{"compound": "MgAgZn", "space_group": "P-6m2", "method": "DFT-r2SCAN", "unscreened plasma frequency [eV]": 7.56, "r.m.s. Fermi speed [×10⁵ m/s]": 12.1, "ρ0λ product [×10⁻¹⁶ Ω m²]": 10.9, "plasma frequency along the direction where it is lowest [eV]": 6.72, "maximum Drude plasma frequency [eV]": 7.94, "electrical resistivity times electron mean free path (ρ·λ) for transport along the best axis [×10⁻¹⁶ Ω m²]": 10.0}
{"compound": "amorphous Ga2O3", "system": "interstitial Cu, mean over sites", "method": "DFT-HSE06", "remark": "this method missed its lab check; a learned potential made the glass", "vertical transition level (+2 → +1) relative to the valence band maximum [eV]": 3.58, "energy separation from the vertical +2 → +1 level up to the conduction band edge [eV]": 0.17, "vertical transition level (+1 → +2) relative to the valence band maximum [eV]": 0.51, "energy separation from the vertical +1 → +2 level up to the conduction band edge [eV]": 3.24, "vertical transition level (-1 → 0) relative to the valence band maximum [eV]": 2.00, "energy separation from the vertical -1 → 0 level up to the conduction band edge [eV]": 1.76}
{"compound": "Mg2VO3", "space_group": "Immm", "method": "TASK", "largest atomic spin magnetic moment [μ_B]": 2.661}
{"compound": "IrRu2Ti3", "space_group": "P4/mmm", "method": "DFT-r2SCAN", "B0 [GPa]": 234}
{"compound": "C11b molybdenum disilicide", "system": "conduction electrons", "method": "r2SCAN + SOC", "remark": "The undoped crystal's own electrons and holes change the coefficient by 10 μV/K or more up to 10²¹ per cm³ at 300 K, up to 10²¹ at 600 K and up to 10²¹ at 900 K, and the second set's often at heavier doping and lower temperature too. Those values hang on the overlap, and on giving electrons and holes the same relaxation time. HSE06 gives these bands no gap", "peak relaxation-time-normalized power factor at 300 K [×10¹⁰ W/(m K² s)]": 0.0055, "peak relaxation-time-normalized power factor at 600 K [×10¹⁰ W/(m K² s)]": 0.062, "peak relaxation-time-normalized power factor at 900 K [×10¹⁰ W/(m K² s)]": 0.66}
{"compound": "Ag2BeSnS4", "space_group": "I-4", "system": "Al on Be's site, in the growth that favours it most", "method": "r2SCAN with HSE06 band edges", "remark": "further charges may be stable", "energy of formation for net charge +1 with the electron chemical potential at the VBM [eV]": -0.81, "energy of formation for net charge -1 with the electron chemical potential at the VBM [eV]": 3.44}
{"compound": "Al2H4O9Si2", "space_group": "P1", "measured": "volume = 9.67 Å³/atom (2 K, diffraction)", "method": "r2SCAN+D4", "V/N [Å^3/atom]": 9.6}
{"compound": "GeRu2Sb", "space_group": "Pmc2_1", "method": "DFT-r2SCAN", "real part of the dielectric constant at a wavelength of 633 nm": 16, "imaginary part of the relative permittivity at 633 nm": 18}